{"formula": "AlAgTeS", "sg": "I212121", "case": "(1 0 1) slab, top layer Ag, then S, from the bulk band edges", "xc": "r²SCAN+rVV10", "E_vac − E_VBM [eV]": 5.61}
{"formula": "VY6O12", "sg": "R-3", "case": "(21-31) slab", "xc": "r2SCAN meta-GGA", "E_vac − E_VBM [eV]": 5.89}
{"formula": "PdSiS3", "sg": "C2/m", "case": "(100) surface, ending in S over S and Pd, from the bulk band edges", "xc": "r²SCAN+rVV10", "E_vac − E_VBM [eV]": 6.12}
{"formula": "CuBaSeF", "sg": "P4/nmm", "case": "(1 0 0) slab, 8.3-Å-thick slab", "experimental value": "CuBaSeF (P4/nmm): surface ionisation energy 5.17 eV (film, XPS/UPS)", "xc": "DFT-LDA", "E_vac − E_VBM [eV]": 3.78}
{"formula": "CuMgSb", "sg": "I-4c2", "case": "(0 0 1) slab", "xc": "r2SCAN meta-GGA", "E_vac − E_VBM [eV]": 4.16}
{"formula": "GdLa15O24", "sg": "C2", "case": "(0 0 1) slab, top layer LaO2, then O, from the bulk band edges", "xc": "r2SCAN meta-GGA", "E_vac − E_VBM [eV]": 4.47}
{"formula": "Pb3MgS2Se2", "sg": "R-3m", "case": "(10-10) slab, 3.6-Å-thick slab", "xc": "AM05", "E_vac − E_VBM [eV]": 4.25}
{"formula": "Zr2HfCa3N6", "sg": "C2/m", "case": "(5 1 2) slab, top layer CaZrN2 (out of Zr2HfCa3N6), then Ca2HfZrN4 (out of Zr2HfCa3N6) and Zr2HfCa3N6, from the bulk band edges", "xc": "r2SCAN meta-GGA", "E_vac − E_VBM [eV]": 3.53}
{"formula": "NiP4O11", "sg": "P21/c", "case": "(0 1 0) slab, top layer O, then O and O, from the bulk band edges", "xc": "r²SCAN+U", "E_vac − E_VBM [eV]": 9.00}
{"formula": "Sn3In4O12", "sg": "P1", "case": "(1 0 -4) slab, top layer 3 O, then O, from the bulk band edges", "xc": "HSE06 hybrid DFT", "E_vac − E_VBM [eV]": 8.02}
{"formula": "CuYCaSe2S", "sg": "Cmcm", "case": "(0 0 1) slab, top layer half a plane of CaCuS, then Se, from the bulk band edges", "xc": "HSE06 hybrid DFT", "E_vac − E_VBM [eV]": 5.35}
{"formula": "NbSe2I2", "sg": "C2/m", "case": "sheet, 2 layers", "xc": "HSE06+D3", "E_vac − E_VBM [eV]": 5.73}
{"formula": "La5Si3O13", "sg": "P63/m", "case": "(0001) slab, top layer La, then 3 O, from the bulk band edges", "xc": "HSE06 hybrid DFT", "E_vac − E_VBM [eV]": 2.21}
{"formula": "Cu5YBa2S6", "sg": "C2/m", "case": "(1 0 -1) slab, top layer Cu, then 2 S, from the bulk band edges", "xc": "r2SCAN meta-GGA", "E_vac − E_VBM [eV]": 4.86}
{"formula": "scheelite ZrGeO4", "case": "(1 0 1) slab, top layer O, then Ge, O and O, from the bulk band edges", "xc": "r2SCAN meta-GGA", "E_vac − E_VBM [eV]": 8.21}
{"formula": "Zn3BeO4", "sg": "Pmn21", "case": "(100) surface, ending in O over 2 Zn, from the bulk band edges", "xc": "r2SCAN meta-GGA", "E_vac − E_VBM [eV]": 6.14}
{"formula": "β-HgAg2I4", "case": "(0 0 1) slab, top layer half a plane of Ag, then 2 I, from the bulk band edges", "xc": "r²SCAN+rVV10", "E_vac − E_VBM [eV]": 6.20}
{"formula": "KSn(C2O4)F", "sg": "P21/c", "case": "(111) surface, ending in Sn over half a plane of O, O, F and K, from the bulk band edges", "xc": "r²SCAN+rVV10", "E_vac − E_VBM [eV]": 5.79}
{"formula": "GaCd2AgTe4", "sg": "I-42m", "case": "(1 1 0) slab, top layer AgGaTe2, then Te, from the bulk band edges", "xc": "r²SCAN+rVV10", "E_vac − E_VBM [eV]": 5.32}
{"formula": "pyrite PdN2", "case": "(1 1 0) slab, 3.4-Å-thick slab", "xc": "HSE06 hybrid DFT", "E_vac − E_VBM [eV]": 4.78}
{"formula": "BaMg2P2O8", "sg": "R-3", "case": "(01-15) slab, top layer O, then O, from the bulk band edges", "xc": "HSE06 hybrid DFT", "E_vac − E_VBM [eV]": 8.72}
{"formula": "Mg3BN3", "sg": "P4/mmm", "case": "(1 0 0) slab, top layer half a plane of Mg2N, then MgBN2, from the bulk band edges", "xc": "HSE06 hybrid DFT", "E_vac − E_VBM [eV]": 3.28}
{"formula": "In4ZnP4S", "sg": "R3m", "case": "(11-20) slab, top layer In4ZnP4S, then In4ZnP4S, from the bulk band edges", "xc": "r²SCAN+rVV10", "E_vac − E_VBM [eV]": 5.26}
{"formula": "Sr5N2Se2", "sg": "C2/m", "case": "(1 1 0) slab, 9.2-Å-thick slab", "xc": "HSE06 hybrid DFT", "E_vac − E_VBM [eV]": 4.04}